{"compound": "ScHf6N", "space_group": "C2/c", "method": "r2SCAN", "calculated bandgap energy [eV]": 0.0}
{"compound": "Mg3SnN", "space_group": "No. 221", "system": "119Sn Mössbauer resonance", "method": "r2SCAN", "Sn Mössbauer isomer shift with respect to CaSnO3 or SnO2 [mm/s]": 2.04, "Mössbauer quadrupole splitting of tin [mm/s]": 0.00}
{"compound": "ScMn2Al5", "space_group": "No. 139", "method": "PBEsol", "magnetic moment [μ_B/atom]": 0.0}
{"compound": "SrBiSe3", "space_group": "No. 12", "method": "r²SCAN shifted to the HSE06 gap+SOC", "long-wavelength limit of the optical refractive index n_∞": 3.43, "optical dielectric constant": 11.8, "optical constant n at 589 nm": 3.35, "birefringence Δn at long wavelengths": 0.759, "birefringence (λ = 589 nm)": 2.401, "direct-transition absorption onset at α = 1 × 10⁴ cm⁻¹ [eV]": 1.14}
{"compound": "Ni3N", "space_group": "No. 182", "method": "r2SCAN", "formation enthalpy [eV/atom]": 0.0}
{"compound": "CsBaMnCrN4", "space_group": "Pbcm", "method": "r2SCAN", "surface energy γ of the lowest-energy face in its most stable termination [J m-2]": 0.14, "work function of the most stable termination of the lowest-energy surface [eV]": 0.98}
{"compound": "TaRuIrGa", "space_group": "No. 119", "method": "r2SCAN", "(ρλ)_max (worst transport axis) [×10⁻¹⁶ Ω m²]": 87.7}
{"compound": "Hf2Te", "space_group": "No. 12", "system": "no spin", "method": "r2SCAN", "calculated bandgap energy [eV]": 0.0}
{"compound": "CaPuGe2O7", "space_group": "C2", "method": "r²SCAN+U", "abs(m_spin) on Pu (SOC) [μ_B]": 3.37, "net spin magnetic moment including spin–orbit interaction [μB per formula unit]": 3.85}
{"compound": "Ba2HfSe4", "space_group": "No. 139", "method": "r²SCAN+SOC", "remark": "The undoped crystal's own electrons and holes change the coefficient by 10 μV/K or more up to 10¹⁸ per cm³ at 600 K and up to 10¹⁹ at 900 K, and the second set's often at heavier doping and lower temperature too. Those values, of which some even have their sign reversed, hang on the gap, and on giving electrons and holes the same relaxation time. r2SCAN usually makes a gap too narrow. HSE06 gives these bands a gap of 1.12 eV", "undoped thermopower S at 600 K with relaxation time inversely proportional to the DOS [μV K⁻¹]": -697, "undoped thermopower S at 900 K with relaxation time inversely proportional to the DOS [μV K⁻¹]": -478}
{"compound": "C3H7NO4", "space_group": "No. 33", "method": "r²SCAN+rVV10", "m*_DOS (electrons) [m_e]": 4.6, "effective density of states in the conduction band at 300 K [cm^-3]": 2.5e+20, "ΔE to next CB [eV]": 0.00, "hole effective mass m_h* [m_e]": 16, "hole DOS mass m_dh [m_e]": 19, "N_v at 300 K [cm^-3]": 2e+21}
{"compound": "UVP", "space_group": "Pnma", "method": "r2SCAN", "total DOS at the Fermi energy calculated with SOC [per eV per atom]": 0.96}
{"compound": "Ta2CSe2", "space_group": "No. 164", "method": "r²SCAN+rVV10", "absorptive part of the interband relative permittivity at 0.5 eV": 37, "absorptive part of the interband relative permittivity at 0.75 eV": 38, "absorptive part of the interband relative permittivity at 1 eV": 28, "absorptive part of the interband relative permittivity at 1.25 eV": 14, "absorptive part of the interband relative permittivity at 1.5 eV": 8.1, "absorptive part of the interband relative permittivity at 2 eV": 8.0}
{"compound": "AgCd2PuO6", "space_group": "No. 146", "method": "r2SCAN", "convex hull distance ΔE_hull [meV atom⁻¹]": 56, "E_coh per atom [eV/atom]": 4.09, "mass per unit volume [g/cc]": 7.99, "formation enthalpy with spin-orbit coupling [eV/atom]": -1.620}
{"compound": "BaBiAlO4", "space_group": "P21/m", "method": "r2SCAN", "electron effective mass m* [m_e]": 0.91}
{"compound": "Re(0001)/1L WSi2N4 junction", "method": "r²SCAN+rVV10", "work of separation without relaxation [J m-2]": 0.500, "interlayer spacing at the contact [Å]": 3.181, "WF of the contact [eV]": 5.040, "vacuum-level shift ΔE_vac upon sheet adsorption [eV]": -1.284}
{"compound": "Pd5Te", "space_group": "No. 65", "method": "r2SCAN", "average Pd Bader charge [e]": -0.08, "average Te Bader charge [e]": 0.42}
{"compound": "PdCu5Ag3", "space_group": "Imm2", "method": "N12", "formation enthalpy [eV/atom]": 0.0}
{"compound": "zircon-type HfSiO4", "system": "silicon antisite on the hafnium site (Si_{Hf})", "method": "HSE06", "(+/0) thermodynamic transition level above the valence band edge [eV]": 0.61, "(+/0) thermodynamic transition level below the conduction band edge [eV]": 6.63, "(0/-) thermodynamic transition level above the valence band edge [eV]": 5.20, "(0/-) thermodynamic transition level below the conduction band edge [eV]": 2.04, "(-/2-) thermodynamic transition level above the valence band edge [eV]": 5.39, "(-/2-) thermodynamic transition level below the conduction band edge [eV]": 1.85}
{"compound": "Ca3SSe2", "space_group": "P-3m1", "method": "PBEsol", "static dielectric constant ε_0": 12}
{"compound": "CaC2-III", "space_group": "No. 12", "system": "n-type conduction", "method": "HSE06+SOC", "max. power factor/τ (T = 300 K) [×10¹⁰ W/(m K² s)]": 7.6, "max. power factor/τ (T = 600 K) [×10¹⁰ W/(m K² s)]": 21, "max. power factor/τ (T = 900 K) [×10¹⁰ W/(m K² s)]": 38}
{"compound": "CuB2O4", "space_group": "I-42d", "method": "r²SCAN and HSE06", "static dielectric constant ε_0": 6, "measured": "static permittivity 5.3 (tetragonal, ceramic, 293 K, terahertz time domain spectroscopy)"}
{"compound": "SrCa3Sn2O8", "space_group": "No. 38", "method": "SevenNet-l3i5 (machine-learned potential)", "average volume per atom [Å³ per atom]": 14}
{"compound": "BaPt2Ge2", "space_group": "No. 12", "method": "r2SCAN", "stiffness coefficient c44 [GPa]": 8.1, "stiffness coefficient c55 [GPa]": 36.2, "stiffness coefficient c66 [GPa]": 52.0, "stiffness coefficient c15 [GPa]": 12.2, "stiffness coefficient c25 [GPa]": 0.5, "stiffness coefficient c35 [GPa]": -4.6}
{"compound": "Ba2SrTlO", "space_group": "No. 123", "method": "LDA", "stiffness matrix element C33 [GPa]": 80.96, "stiffness matrix element C44 [GPa]": 27.60, "ν_VRH": 0.265, "longitudinal acoustic velocity (polycrystalline average) [km/s]": 3.409, "v_t (polycrystal) [km/s]": 1.928, "Debye temperature from elastic wave velocities [K]": 207.5}
{"compound": "Ag3SbSe2S2", "space_group": "No. 5", "method": "r²SCAN+rVV10", "calculated minimum vertical band gap in the presence of SOC [eV]": 0.54}
{"compound": "Mg3BiN", "space_group": "C2/m", "method": "r2SCAN", "ε_1 at 633 nm": -1.9, "ε_2 at 633 nm": 11}
{"compound": "Pd2AuHg", "space_group": "No. 123", "method": "r2SCAN", "formation enthalpy [eV/atom]": -0.2}
{"compound": "H6InGaN2F6", "space_group": "No. 8", "system": "-1% biaxial strain in the (001) plane", "method": "PBEsol", "energy difference ΔE with respect to the unstrained lattice [meV atom⁻¹]": 0.645, "mean in-plane stress σ_∥ (positive = tensile) [GPa]": -0.608}
{"compound": "LaYAgCu", "system": "(110) film, about 8 Å thick, with Cd for the outermost Ag", "method": "PBEsol", "vacuum work function [eV]": 3.4}
{"compound": "Rh2GaSi", "space_group": "No. 123", "method": "r2SCAN", "CIELAB lightness L*": 76, "CIE 1976 a* coordinate": 2, "CIELAB b*": 1, "chroma C*": 2}
{"compound": "K2Na4Be2O5", "space_group": "No. 136", "system": "oxygen self-interstitial (O_{i}), in the growth that favours it most", "method": "r²SCAN with HSE06 band edges", "remark": "further charges may be stable", "defect formation energy at the valence band maximum (q = 0) [eV]": 1.30, "defect formation energy at the valence band maximum (q = -1) [eV]": 3.86, "defect formation energy at the valence band maximum (q = -2) [eV]": 6.35}